Computed values

Within HSE06, Cs2Sn5Si3B16N16F24 (space group P1) is found to have an average volume per atom of 16 Å³ per atom. When SiS2 (I-42d) is measured, the volume is 21.34 Å³/atom (diffraction). SiS2 (space group C2221) was studied in PBEsol, where its average volume per atom equals 23 Å³ per atom. Within r2SCAN, PdAu3In3Sn3 (space group P3m1) is found to have an average volume per atom of 23 Å³ per atom. Within PBEsol, HfSc2CaO6 (space group P-6m2) is found to have an average volume per atom of 13 Å³ per atom.